DFT results

r2SCAN predicts that NdNiIn (space group P6̄2m, no. 189) has a mean atomic volume of 21.4 Å^3/atom.
r2SCAN gives Y2Pd2Al (space group C2/c) an ε″ (interband, 0.5 eV) of 80, an ε″ (interband, 0.75 eV) of 57, an ε″ (interband, 1 eV) of 44, an ε″ (interband, 1.25 eV) of 34, an ε″ (interband, 1.5 eV) of 25 and an ε″ (interband, 2 eV) of 13.
r2SCAN gives FeRhGe (space group P4/nmm, no. 129) a number of electrons in occupied 4p states per Ge atom of 2.9 and a germanium 4p band centre (filled states only, Fermi level at zero) of -4.54 eV.
r2SCAN gives BaCaLa2In4 (space group R-3m) an average QTAIM charge of Ba of 1.07 e, an average QTAIM charge of Ca of 1.33 e, an average QTAIM charge of La of 1.24 e and an average QTAIM charge of In of -1.22 e.
r2SCAN gives Cs2BaPb2Te4 (space group C2/m) a CBM effective mass of 0.30 m₀.
r2SCAN gives ScCo4Si2 (space group P42/mnm) a μ_0M_s of 0.74 T and a spin polarization at the Fermi level of -28 %.
PBEsol gives a neutral oxygen interstitial defect in Sr₂PdAg (space group P2₁/m, no. 11) (32-atom host supercell, chemical potentials taken from the elemental phases) a defect formation energy of -3.86 eV.
r2SCAN gives RhPdCuGe (space group F-43m) a real part of the dielectric constant at a wavelength of 633 nm of -0.27 and an absorptive part ε2 of the complex permittivity for 633 nm light of 16.
r2SCAN predicts that Bi₂MnGeS₆ (space group R3, no. 146) has a CBM effective mass of 1.60 m₀.
HSE06 predicts that a vacant oxygen site in Na₅Pr₄Si₄O₁₆F (space group I4̄, no. 82) (8g site at (0.2, 0.77, 0.05)) (remark: further charges may be stable; 4f levels left out) has a (+2/0) CTL above the VBM of 3.72 eV and a (+2/0) CTL below the CBM of 2.52 eV.
r2SCAN+rVV10 gives KTlOsCl₆ (space group C2, no. 5) an E_form of -1.16 eV/atom.
PBEsol gives MgHCl (space group P6₃/mmc, no. 194) ((112̄0) plane strained biaxially by +0.75%) a mean atomic volume of 19.7 Å^3/atom.
In the lab, YNbO4 (C2/c) shows a volume of 12.22 Å³/atom (diffraction). SCAN+rVV10 predicts that monoclinic YNbO₄ has a mean atomic volume of 12.2 Å^3/atom.
r2SCAN gives a neutral vacant palladium site in SrPd₅Ga₂ (space group Immm, no. 71) (2d site (0.5, 0, 0.5), under Pd-rich conditions) a defect formation energy of 1.37 eV.
r2SCAN+SOC predicts that electrons in CaHgO2 (space group R-3m) has a Seebeck coefficient at 600 K and a carrier concentration of 1e+18 cm⁻³ of -706 μV/K, a Seebeck coefficient at 600 K and a carrier concentration of 1e+19 cm⁻³ of -508 μV/K, a Seebeck coefficient at 600 K and a carrier concentration of 1e+20 cm⁻³ of -313 μV/K and a Seebeck coefficient at 600 K and a carrier concentration of 1e+21 cm⁻³ of -134 μV/K.
r2SCAN gives MgZr₂TiN (space group P4/mmm, no. 123) an average QTAIM charge of Mg of 1.42 e, an average QTAIM charge of Zr of 0.27 e, an average QTAIM charge of Ti of 0.31 e and an average QTAIM charge of N of -2.26 e.
BEEF-vdW predicts that K₂SnHfSe₄ (space group Cmmm, no. 65) (ordering with P2/m symmetry, 62% of pairs unlike) (remark: doubtful: it includes the strain energy of another functional's geometry) has an E − E(P2/m order, 46% unlike pairs) of 244.1 meV atom⁻¹.
r2SCAN gives Mg₂ScNbO₆ (space group R3, no. 146) an rms atomic displacement of magnesium per Cartesian direction at 0 K of 0.050 Å, an rms atomic displacement of scandium per Cartesian direction at 0 K of 0.040 Å, an rms atomic displacement of niobium per Cartesian direction at 0 K of 0.032 Å and an rms atomic displacement of oxygen per Cartesian direction at 0 K of 0.053 Å.
HSE06 gives RbSrCl₃ (space group P4/mbm, no. 127) a calculated Eg of 6.26 eV.
r2SCAN+rVV10 shifted to the HSE06 gap gives Tb₄N₂Te₃ (space group Pnna, no. 52) a static refractive index n(0) of 2.76, a high-frequency dielectric constant ε∞ of 7.63, a refractive index at 589 nm of 3.08, a static electronic birefringence of 0.178, a Δn at 589 nm of 0.296 and a direct optical absorption onset E_onset at 1 μm⁻¹ of 2.49 eV.
r2SCAN predicts that Ba2Au3Ge (space group Pmm2) has a visible light transmittance of a 10 nm film of 40 %, a width of the energy range where the principal components of Re ε differ in sign of 0.00 eV and a ⟨ε2^inter⟩ (800–2500 nm) of 21.
HSE06+SOC predicts that positive charge carriers (holes) in SrV₂O₆ (space group Pnma, no. 62) (remark: The holes are so heavy that they may hop rather than move in bands, which the calculation assumes) has a Seebeck coefficient at 300 K and a carrier concentration of 1e+18 cm⁻³ of 762 μV/K, a Seebeck coefficient at 300 K and a carrier concentration of 1e+19 cm⁻³ of 564 μV/K, a Seebeck coefficient at 300 K and a carrier concentration of 1e+20 cm⁻³ of 367 μV/K and a Seebeck coefficient at 300 K and a carrier concentration of 1e+21 cm⁻³ of 181 μV/K.
r2SCAN predicts that MgNiO₂ (space group Pmmm, no. 47) (ε_[001] = -1.5%, uniaxial) has a mean atomic volume of 9.0 Å^3/atom.
r2SCAN gives Sr₂Fe₂OSe₂F₂ (space group I4/mmm, no. 139) (for T = 300 K) a third- to second-order force ratio F3/F2 in percent at classical thermal displacements of 21, a percentage contribution of four-phonon processes to the scattering of heat-carrying phonons of 16 and a wave-like tunneling share of κL in percent of 5.
HSE06 gives Cd2Sb2O7 (space group P3121) a calculated lowest direct bandgap of 2.66 eV and a calculated Eg^SOC of 2.63 eV.
r2SCAN with HSE06 band edges gives C on O's site in H-type La2Si2O7 (space group P-1) (site 2i at 0.3 0.9 0.98, in the growth that favours it most) (remark: further charges may be stable) a formation energy in the -2 charge state with the Fermi level at the valence band maximum of 10.89 eV.
r2SCAN+rVV10 gives amorphous Al₀.₇₃Ta₀.₂₇O₁.₇₇ (remark: a learned potential made the glass) an average Born dynamical charge of aluminum of 2.96 e, an average Born dynamical charge of oxygen of -2.01 e and an average Born dynamical charge of tantalum of 5.16 e.
r2SCAN+rVV10 predicts that a neutral native platinum interstitial in Mg₃Pt₃Al₂ (space group P6₃/mcm, no. 193) (32-atom host supercell, chemical potentials taken from the elemental phases) (remark: doubtful: it includes the strain energy of another functional's geometry) has a defect formation energy of 0.00 eV.
r2SCAN gives Sc2Ir2Al (space group Immm) (remark: metallic, and in good metals electrons carry most of the heat) a B/G ratio of 3.07, a P-wave velocity VP of 4.85 km s⁻¹, a shear wave velocity of 2.31 km s⁻¹, an average sound velocity of 2.60 km s⁻¹, a Debye temperature θD of 297 K and a minimum phonon thermal conductivity of 0.78 W/mK.
r2SCAN predicts that RbAgC₂ (space group P4₂/mmc, no. 131) (remark: doubtful: two programs disagree under PBEsol) has a hole effective mass (harmonic mean over directions) of 2.520 m₀.
r2SCAN gives LiAg3 (space group Pm-3m) a theoretical density of 8.300 g/cm3, an average nearest-neighbor distance of 2.859 Å, a lattice parameter a of 4.044 Å and a mean distance between the lithium site and the 12 closest atoms of 2.859 Å.
r2SCAN+SOC predicts that SrTiN₂ (space group P4/nmm, no. 129) (remark: The undoped crystal's own electrons and holes change the coefficient by 10 μV/K or more up to 10¹⁸ per cm³ at 900 K, and the second set's often at heavier doping and lower temperature too. Those values hang on the gap, and on giving electrons and holes the same relaxation time. r2SCAN usually makes a gap too narrow. HSE06 gives these bands a gap of 1.94 eV) has a S (undoped, 600 K) of -310 μV/K and a S (undoped, 900 K) of -187 μV/K.